DFT-r2SCAN predicts that HfVZn4 (space group F-43m) has a ΔE_hull of 0.0 meV/atom, a crystal binding energy relative to isolated atoms of 3.05 eV atom⁻¹, a density of states at the Fermi level of 0.35 per eV per atom, a bare Sommerfeld coefficient of 4.98 mJ/(mol K²), a density of 9.02 g/cm3 and an E_form (SOC) of -0.229 eV atom⁻¹.
PBEsol+DMFT predicts that Ti2ZnO (space group Cmcm) has an electronic specific-heat coefficient γ of 10.684 mJ/(mol K²).
PBEsol+DMFT predicts that PdO2F5 (space group P1) (+2.4% uniaxial strain along [001], other dimensions held) has an electronic specific-heat coefficient γ of 37.304 mJ/(mol K²).
DFT-r2SCAN predicts that α-Li3AlF6 has a S_vib(50 K) of 7 J/(mol K), a S_vib(100 K) of 35 J/(mol K), a S_vib(200 K) of 111 J/(mol K), a S_vib(298 K) of 180 J/(mol K), a S_vib(600 K) of 332 J/(mol K) and a S_vib(1000 K) of 454 J/(mol K). Experiment gives it a standard entropy of 187.9 J/(mol K) (298 K).
DFT-r2SCAN gives K2CO3 (space group P2_1/c) a S_vib(50 K) of 16.8 J/(mol K), a S_vib(100 K) of 54.0 J/(mol K), a S_vib(200 K) of 112.8 J/(mol K), a S_vib(298 K) of 153.0 J/(mol K), a S_vib(600 K) of 235.8 J/(mol K) and a S_vib(1000 K) of 305.4 J/(mol K). In experiments on it, the standard entropy is 155.5 J/(mol K) (298.15 K, evaluated compilation).
PBEsol+DMFT predicts that FeAl6Si2 (space group P-62m) has an electronic specific-heat coefficient γ of 7.659 mJ/(mol K²).
DFT-r2SCAN predicts that SrYPt2 (space group Pmn2_1) has a ΔE_hull of 7 meV/atom, a crystal binding energy relative to isolated atoms of 5.44 eV atom⁻¹, a density of states at the Fermi level of 0.37 per eV per atom, a bare Sommerfeld coefficient of 3.52 mJ/(mol K²), a density of 9.71 g/cm3 and an E_form (SOC) of -1.067 eV atom⁻¹.
r²SCAN+rVV10 predicts that La3AgGeTe7 (space group P6_3) has a heat capacity at 50 K and constant volume of 158 J/(mol K), a heat capacity at 100 K and constant volume of 244 J/(mol K), a heat capacity at 200 K and constant volume of 283 J/(mol K), a heat capacity at 298 K and constant volume of 292 J/(mol K), a heat capacity at 600 K and constant volume of 298 J/(mol K) and a heat capacity at 1000 K and constant volume of 299 J/(mol K).
DFT-r2SCAN predicts that wurtzstannite Cu2ZnSnS4 has a S_vib(50 K) of 30.4 J/(mol K), a S_vib(100 K) of 87.2 J/(mol K), a S_vib(200 K) of 184.0 J/(mol K), a S_vib(298 K) of 253.6 J/(mol K), a S_vib(600 K) of 385.6 J/(mol K) and a S_vib(1000 K) of 486.4 J/(mol K).
DFT-r2SCAN gives AgGaAl4 (space group P2_1/m) a ΔE_hull of 64 meV/atom, a crystal binding energy relative to isolated atoms of 3.30 eV atom⁻¹, a density of states at the Fermi level of 0.36 per eV per atom, a bare Sommerfeld coefficient of 5.04 mJ/(mol K²) and a density of 4.83 g/cm3.
DFT-r2SCAN predicts that Ti2TaPt3 (space group Imma) has a ΔE_hull of 22 meV/atom, a crystal binding energy relative to isolated atoms of 6.61 eV atom⁻¹, a density of states at the Fermi level of 0.62 per eV per atom, a bare Sommerfeld coefficient of 8.82 mJ/(mol K²), a density of 15.28 g/cm3 and an E_form (SOC) of -0.873 eV atom⁻¹.
DFT-r2SCAN predicts that Ru2TiAl (space group P4/mmm) has a ΔE_hull of 9 meV/atom, a crystal binding energy relative to isolated atoms of 6.04 eV atom⁻¹, a density of states at the Fermi level of 0.62 per eV per atom, a bare Sommerfeld coefficient of 5.88 mJ/(mol K²) and a density of 8.30 g/cm3.
r²SCAN+rVV10 gives CaSn2O3 (space group Pnma) a S_vib(50 K) of 17.4 J/(mol K), a S_vib(100 K) of 48.6 J/(mol K), a S_vib(200 K) of 108.0 J/(mol K), a S_vib(298 K) of 154.8 J/(mol K), a S_vib(600 K) of 249.6 J/(mol K) and a S_vib(1000 K) of 324.0 J/(mol K).
DFT-r2SCAN gives Ti4CBi2N (space group P-3m1) a ΔE_hull of 102 meV/atom, a crystal binding energy relative to isolated atoms of 5.26 eV atom⁻¹, a density of states at the Fermi level of 0.63 per eV per atom, a bare Sommerfeld coefficient of 11.92 mJ/(mol K²), a density of 8.43 g/cm3 and an E_form (SOC) of -0.775 eV atom⁻¹.
a learned potential, harmonic, at constant volume, on a structure that the potential relaxed and DFT didn't predicts that Sc3Al5O12 (space group Ia-3d) has a MLIP harmonic CV(298 K) of 334 J/(mol K).
DFT-r2SCAN gives AgZn6Al (space group P4/mmm) a ΔE_hull of 45 meV/atom, a crystal binding energy relative to isolated atoms of 1.89 eV atom⁻¹, a density of states at the Fermi level of 0.30 per eV per atom, a bare Sommerfeld coefficient of 5.60 mJ/(mol K²) and a density of 7.38 g/cm3.
DFT-r2SCAN gives PuPd2PH (space group Cmcm) a ΔE_hull of 42 meV/atom, a crystal binding energy relative to isolated atoms of 4.18 eV atom⁻¹, a density of states at the Fermi level of 0.68 per eV per atom, a bare Sommerfeld coefficient of 7.95 mJ/(mol K²), a density of 10.77 g/cm3 and an E_form (SOC) of -0.735 eV atom⁻¹.
DFT-r2SCAN gives Sr2AgGa4Ge3 (space group P-4m2) a ΔE_hull of 71 meV/atom, a crystal binding energy relative to isolated atoms of 3.30 eV atom⁻¹, a density of states at the Fermi level of 0.30 per eV per atom, a bare Sommerfeld coefficient of 7.1 mJ/(mol K²) and a density of 5.96 g/cm3.
PET-OMAD-S (machine-learned potential) gives Sc4YN5 (space group I4/m) a S_298.15 of 166.6 J/(mol K).
PBEsol+DMFT predicts that Zr3Fe2Au (space group P4/mmm) has an electronic specific-heat coefficient γ of 14.910 mJ/(mol K²).
DFT-r2SCAN predicts that LaYRu (space group P2_1/c) has a ΔE_hull of 58 meV/atom, a crystal binding energy relative to isolated atoms of 5.05 eV atom⁻¹, a density of states at the Fermi level of 0.49 per eV per atom, a bare Sommerfeld coefficient of 3.48 mJ/(mol K²) and a density of 6.21 g/cm3.
DFT-r2SCAN predicts that VFe2Pd6 (space group Fmmm) has a ΔE_hull of 0.0 meV/atom, a crystal binding energy relative to isolated atoms of 4.52 eV atom⁻¹, a density of states at the Fermi level of 0.63 per eV per atom, a bare Sommerfeld coefficient of 13.41 mJ/(mol K²) and a density of 10.36 g/cm3.
DFT-r2SCAN predicts that Y2Ag2Al (space group Immm) has a ΔE_hull of 59 meV/atom, a crystal binding energy relative to isolated atoms of 3.87 eV atom⁻¹, a density of states at the Fermi level of 0.70 per eV per atom, a bare Sommerfeld coefficient of 8.20 mJ/(mol K²) and a density of 6.13 g/cm3.
DFT-r2SCAN gives NdCrS3 (space group Pnma) a heat capacity at 50 K and constant volume of 22.0 J/(mol K), a heat capacity at 100 K and constant volume of 61.0 J/(mol K), a heat capacity at 200 K and constant volume of 100.0 J/(mol K), a heat capacity at 298 K and constant volume of 112.5 J/(mol K), a heat capacity at 600 K and constant volume of 121.5 J/(mol K) and a heat capacity at 1000 K and constant volume of 123.5 J/(mol K).